Task: estimate the GGA-PBE result for Be [P63/mmc] (+1.6% biaxial strain in the (0001) plane) (remark: doubtful).
Answer: minimum optical phonon frequency ω<sub>min</sub> at the Γ point (imaginary modes negative) 490.1 cm-1

Q: What does r2SCAN+rVV10 give for Br2 Cs1 In1 [Cmcm]?
A: The calculated density is 4.37 g/cc and the cohesive energy of the solid is 2.91 eV/atom.

Q: What does r²SCAN give for Ir1 Na1 O7 P2 [P-31c]?
A: The cell volume per atom is 12.5 A^3/atom.

Q: What does r²SCAN give for Cu1 Mn1 Pd2 [Fm-3m]?
A: The calculated density is 9.79 g/cc, the energy above the convex hull of competing phases is 14 meV/atom, the cohesive energy of the solid is 4.18 eV/atom and the DOS(E<sub>F</sub>) is 0.20 per eV per atom.

Q: What does LDA give for La2 O6 Ru1 Sb1 [Fm-3m]?
A: The minimum optical phonon frequency ω<sub>min</sub> at the Γ point (imaginary modes negative) is -239.6 cm-1.

Task: estimate the LDA result for AuAg2Sn [P3m1].
Answer: formation energy from the elements 0.08 eV/atom

Task: estimate the GGA-PBE result for double half-Heusler Ti<sub>2</sub>FeNiSb<sub>2</sub>.
Answer: calculated density 7.26 g/cc and cohesive energy of the solid 4.85 eV/atom

Measurements on GaN (P63mc) at ambient pressure find a volume of 11.52 Å³/atom (diffraction).
Task: estimate the Tersoff (force field) result for wurtzite GaN [P63mc] (at 4 GPa).
Answer: cell volume per atom 11.2 A^3/atom

Q: What does r2SCAN+rVV10 give for Ti4NiBe [Cmmm]?
A: The maximum local magnetic moment is 0.52 Bohr magnetons, the μ_0M_s is 0.00 T, the magnitude of the spin polarisation P at the Fermi energy is 0.0 % and the E(lowest non-FM order) − E(FM) is -24 meV per magnetic atom.

Q: What does r2SCAN+rVV10 give for ZnBe3I4Br4 [C2]?
A: The averaged effective mass of the heavier carrier type (electron or hole) is 3.71 m₀ and the electron–hole mass asymmetry (larger mean mass divided by smaller) is 2.23.

Q: What does GGA-PBE give for C1 N1 Nb1 V1 [P3m1]?
A: The DOS near E<sub>F</sub> (about ±0.2 eV) is 0.530 states/eV per atom and the average Fermi velocity is 3.526 10⁵ m/s.

Measurements on unstrained TiGa3 (I4/mmm) find a volume of 15.75 Å³/atom (diffraction).
Task: estimate the r²SCAN result for D022-TiGa3 [I4/mmm] (-0.5% biaxial strain in the (001) plane).
Answer: cell volume per atom 15.3 A^3/atom